Simulation summary

We ran r2SCAN meta-GGA on Cr$_{3}$Fe (Pm-3n, #223) (remark: metallic, and in good metals electrons carry most of the heat) and found that its B/G is 0.94, its longitudinal wave speed c$_{L}$ is 5.80 km s⁻¹, its v$_{t}$ is 3.84 km s⁻¹, its average elastic wave velocity v$_{m}$ is 4.21 km s⁻¹, its Debye temperature is 546 K and its minimum lattice thermal conductivity is 1.4 W/m·K.

When B20 MnSi (biaxially strained by -1% in the (110) plane) is calculated with CHGNet 0.3.0 (machine-learned potential), the strain-induced change in total energy is 1.066 meV/atom and the avg. in-plane stress (+ = tension) is -1.314 GPa.

We ran r2SCAN with HSE06 band edges on interstitial Ge in Ca2Ge3O8 (C2/m) (remark: further charges may be stable) and found that its N$_{unpaired}$ (q = +4) is 0.00, its N$_{unpaired}$ (q = +2) is 0.00, its N$_{unpaired}$ (q = +1) is 1 and its N$_{unpaired}$ (q = -2) is 0.00.

We ran r2SCAN meta-GGA on NaZnF3 (Pnma) and found that its average phonon frequency of the Na atoms is 184 cm-1, its average phonon frequency of the Zn atoms is 197 cm-1 and its average phonon frequency of the F atoms is 268 cm-1.

When Ba$_{2}$NNi$_{2}$Sn$_{2}$ (C2/m, #12) is calculated with r2SCAN meta-GGA, the CIE 1976 lightness is 72, the CIELAB a* is 1, the CIELAB b* (+ yellow, − blue) is 3 and the C*$_{ab}$ is 4.

When Al$_{4}$As$_{4}$InSb (I-4m2, #119) is calculated with r2SCAN meta-GGA, the transverse wave speed c$_{T}$ in a polycrystalline solid is 2.997 km s⁻¹ and the θ$_{D}$ from the mean sound velocity is 338.5 K.

We ran r2SCAN meta-GGA on Ca$_{3}$Ni$_{2}$Si$_{3}$ (Cmcm, #63) and found that its spectral width of the hyperbolic regime is 0.00 eV and its interband ε$_{2}$ averaged over 800–2500 nm is 22.

We ran r2SCAN meta-GGA on TaWZn$_{4}$ (F-43m, #216) and found that its 450 nm reflectance is 48 %, its 550 nm reflectance is 48 %, its 633 nm reflectance is 50 % and its 650 nm reflectance is 51 %.

We ran r2SCAN+rVV10 on the TiAl(101)–Al$_{2}$O$_{3}$(01−12) (corundum structure) interface (remark: this method failed a lab check: a work of adhesion's change between two substrates) and found that its separation work is 1.66 J/m^2, its work of adhesion (lesser of the work of separation and twice the metal surface energy) is 1.66 J/m^2 and its contact angle θ is 101 °.

We ran r2SCAN meta-GGA on BiInNa$_{2}$S$_{4}$ (P2/m, #10) and found that its effective mass of electrons is 0.31 mₑ.

We ran r2SCAN meta-GGA on TiP-type HfAs (P63/mmc) and found that its elastic stiffness constant C$_{11}$ is 194 GPa, its elastic stiffness constant C$_{12}$ is 96.1 GPa, its elastic stiffness constant C$_{13}$ is 105 GPa, its elastic stiffness constant C$_{33}$ is 224 GPa and its elastic stiffness constant C$_{44}$ is 123 GPa.

When unstrained AgInSe2 (I-42d) is measured, the band gap is 1.22 eV (single crystal, 295 K, optical absorption edge). When chalcopyrite AgInSe2 (I-42d) (+1% biaxial strain in the (110) plane, other dimensions held) is calculated with r2SCAN meta-GGA, the calculated minimum direct band gap is 0.355 eV.

We ran HSE06 hybrid DFT on Nb2V5O10 (P-1) and found that its calculated band gap is 1.51 eV.

We ran r2SCAN meta-GGA on Br$_{4}$Cs$_{2}$InK (P2/m, #10) (at 4.5 gigapascals) and found that its longest Br–neighbour distance in the first coordination sphere is 3.432 Å and its ΔV/V is -18.30 %.

When Al$_{2}$Ga$_{4}$PSb$_{5}$ (P3m1, #156) (ε_[1-100] = +0.75%, uniaxial) is calculated with vdW-DF2, the strain-induced change in total energy is 0.345 meV/atom and the stress along the uniaxial loading direction (positive for tension) is 0.501 GPa.

When Ru3GaGe2 (P4/mmm) is calculated with r2SCAN meta-GGA, the elastic stiffness constant C$_{11}$ is 422 GPa, the elastic stiffness constant C$_{12}$ is 138 GPa, the elastic stiffness constant C$_{13}$ is 137 GPa, the elastic stiffness constant C$_{33}$ is 415 GPa, the elastic stiffness constant C$_{44}$ is 51.4 GPa and the elastic stiffness constant C$_{66}$ is 57.8 GPa.

We ran r2SCAN with HSE06 band edges on Va$_\text{O}$ in spinel O$_{4}$Sc$_{2}$Zn (remark: further charges may be stable) and found that its zero-phonon line energy E$_{ZPL}$ for capture of a hole by the defect with charge +1 is 3.09 eV and its mean energy of the phonons coupled to hole capture by a centre of charge +1 is 47 meV.

When C$_{22}$H$_{18}$CuN$_{2}$O$_{18}$Yb$_{2}$ (P-1, #2) is calculated with r2SCAN+rVV10, the net spin moment is 0.02 μ_B/atom.

We ran r2SCAN+rVV10 on alpha-O$_{2}$Se (at 300 kelvin) and found that its cubic-to-harmonic force ratio in percent at classical thermal displacements is 14, its four-phonon scattering as a percentage of all scattering of heat-carrying phonons is 15 and its 100 × κ$_{C}$/(κ$_{P}$ + κ$_{C}$) is 12.

We ran r2SCAN+U on Sm2Mn2O7 (Fd-3m) and found that its incompressibility is 198 GPa.

We ran HSE06 with spin–orbit coupling on electrons in BaO$_{4}$Sn$_{3}$ (P-62c, #190) and found that its thermopower at 900 K for a doping level of 1e+18 cm⁻³ is -679 uV/K, its thermopower at 900 K for a doping level of 1e+19 cm⁻³ is -482 uV/K, its thermopower at 900 K for a doping level of 1e+20 cm⁻³ is -296 uV/K and its thermopower at 900 K for a doping level of 1e+21 cm⁻³ is -138 uV/K.

We ran r2SCAN meta-GGA on the (111) surface of jarandolite (B$_{3}$CaH$_{3}$O$_{7}$) and found that its E$_{surf}$ is 0.56 J/m^2.

When Ga$_{2}$GeS$_{24}$V$_{12}$ (Imm2, #44) is calculated with r2SCAN meta-GGA, the number of 4s electrons per gallium atom in filled states is 1.0, the DOS-weighted average of E − E$_{VBM}$ over occupied Ga 4s states is -8.68 eV, the number of 4p electrons per gallium atom in filled states is 1.7, the number of 4s electrons per germanium atom in filled states is 1.3, the DOS-weighted average of E − E$_{VBM}$ over occupied Ge 4s states is -11.12 eV and the number of 4p electrons per germanium atom in filled states is 2.1.

When Na$_{3}$Pb$_{2}$S$_{6}$U (C2/m, #12) is calculated with r2SCAN meta-GGA, the E$_{hull}$ is 0.0 meV/atom, the cohesive energy E$_{c}$ is 3.97 eV/atom, the D$_{calc}$ is 5.19 g cm⁻³ and the energy of formation including the spin-orbit interaction is -1.266 eV/atom.

We ran HSE06 with spin–orbit coupling on SSn (Cmc2$_{1}$, #36) and found that its intrinsic Seebeck coefficient along the a axis at 900 K is -40 uV/K, its undoped thermopower at 900 K with ∇T along b is -658 uV/K and its undoped c-axis Seebeck coefficient at 900 K is 305 uV/K.

We ran r2SCAN meta-GGA on O$_{5}$Ta$_{2}$ (Pmmn, #59) (at 300 kelvin) and found that its cubic-to-harmonic force ratio in percent at classical thermal displacements is 14, its four-phonon scattering as a percentage of all scattering of heat-carrying phonons is 10 and its 100 × κ$_{C}$/(κ$_{P}$ + κ$_{C}$) is 5.

When O$_{4}$SrU (Pbcm, #57) is calculated with r2SCAN meta-GGA, the effective mass of electrons is 30.00 mₑ.

We ran r2SCAN+U on Ba$_{3}$Fe$_{2}$O$_{9}$Rh (P6$_{3}$mc, #186) (remark: without LO-TO splitting) and found that its maximum zone-center phonon frequency (no LO-TO splitting) is 723 cm-1.

We ran r2SCAN+rVV10 on Al$_{3}$GaTe$_{5}$ (R32, #155) and found that its D$_{calc}$ is 4.72 g cm⁻³, its decomposition energy (negative if stable) is 33 meV/atom and its cohesive energy E$_{c}$ is 3.42 eV/atom.

When Ba$_{2}$Cu$_{2}$La$_{3}$NdO$_{10}$ (Amm2, #38) is calculated with r2SCAN+rVV10, the D$_{calc}$ is 6.94 g cm⁻³ and the decomposition energy (negative if stable) is 1 meV/atom.

When NaO$_{6}$SbSr$_{3}$ (R-3c, #167) is calculated with r2SCAN meta-GGA, the electron–LO-phonon coupling constant α$_{e}$ is 2.14, the polaron binding energy E$_{pol}$ (electron) is 125 meV, the electron-polaron mass m$_{pol}$ is 0.62 mₑ, the hole Fröhlich parameter α$_{h}$ is 5.37, the hole polaron binding energy is 331 meV and the mean LO phonon frequency ω$_{LO}$ is 57 meV.

We ran GW (G0W0@r2SCAN) on C7H7NO3S (P-1) (at 4 GPa) and found that its calculated band gap is 3.78 eV.